First-principles data

- Na5U2Cl12 (P-1): HSE06 calculated band-gap energy 0.15 eV
- SnZr2S3Se3 (P3m1, no. 156): r2SCAN calculated band-gap energy 0.47 eV
- chalcopyrite MgSiP2 (I-42d, no. 122), -4.5% strain along the [110] axis, no transverse cell relaxation: QSGW calculated band-gap energy 2.20 eV [measured: unstrained MgSiP2 (chalcopyrite, I-42d): band gap = 2.34 eV (UV-vis-NIR transmittance)]
- GaCuBa (P213, no. 198): r2SCAN calculated band-gap energy 0.00 eV
- ordered Mg0.25Cd0.75Te (P-4m2, no. 115): r2SCANh calculated band-gap energy 2.15 eV
- AuLuGe (P63mc, no. 186), uniaxially strained by -1% along [1-100]: LDA calculated band-gap energy 0.00 eV
- dittmarite-type KMgPO4·H2O: HSE06 calculated band-gap energy 6.96 eV
- Sc18KTe21 (P-62m, no. 189): r2SCAN+rVV10 calculated band-gap energy 0.00 eV
- Sc2YCsTe4 (R-3m, no. 166): r2SCAN calculated band-gap energy 0.00 eV
- Co2Pd8Pt (C2/m): HSE06 calculated band-gap energy 0.00 eV
- RhZr2Mg (P4mm, no. 99): HSE12s calculated band-gap energy 0.00 eV
- VHf2NbC4 (Cmmm): HSE06 calculated band-gap energy 0.00 eV
- Ruddlesden-Popper ZrBa2O4: DSH calculated band-gap energy 5.85 eV
- Zn6S3Se2Te (P-4m2, no. 115): B1WC calculated band-gap energy 1.93 eV
- NbBiO4 (C2/c, no. 15), under biaxial strain of -1% in the (001) plane: HSE06 calculated band-gap energy 3.73 eV [measured: unstrained NbBiO4 (phase not stated): band gap = 3.5 eV]
- In2CuPd (P4/mmm, no. 123): HSE06 calculated band-gap energy 0.00 eV
- TlIn2PaBr8 (P2/m): HSE06 calculated band-gap energy 1.48 eV
- RhNaS2(11-20) surface (P-3m1, no. 164), t_film = 3.6 Å: HSE06 calculated band-gap energy 0.00 eV
- Al3InAs2Sb2 (R3m, no. 160), under 3 GPa: DD-PBE0 calculated band-gap energy 1.12 eV
- TaNaSiO5 (C2/c, no. 15): HSE06 calculated band-gap energy 5.49 eV
- ordered Sr0.5Ca0.5S (R-3m, no. 166): GW (G₀W₀@r2SCAN) calculated band-gap energy 4.34 eV
- PdCoLa2O6 (P21/c, no. 14): HSE06 calculated band-gap energy 2.27 eV
- AgRuF6 (R-3, no. 148), +2.4% strain along the [0001] axis, no transverse cell relaxation: HSE06 calculated band-gap energy 2.47 eV
- Sn3CGe2 (P-4m2): r2SCAN calculated band-gap energy 0.00 eV
- Li4MgN2 (C2/m): HSE06 calculated band-gap energy 2.28 eV
- RuSr2Rb3O6 (C2/m, no. 12): HSE06 calculated band-gap energy 3.04 eV
- ScTlSe2 (P63/mmc, no. 194): HSE06 calculated band-gap energy 1.10 eV
- IrGa24In7O48 (P1, no. 1): HSE06 calculated band-gap energy 1.92 eV
- MnAg2CO2F5 (P-1, no. 2): r2SCANh calculated band-gap energy 3.09 eV
- PmTeCl (P4/nmm): HSE06 (remark: 4f levels left out) calculated band-gap energy 1.01 eV
- UCl3·6H2O (P2/c, no. 13): r2SCAN+rVV10 calculated band-gap energy 1.49 eV
- Zn3Se2Te (Imm2, no. 44), under biaxial strain of -1.5% in the (001) plane: HSE06 calculated band-gap energy 2.06 eV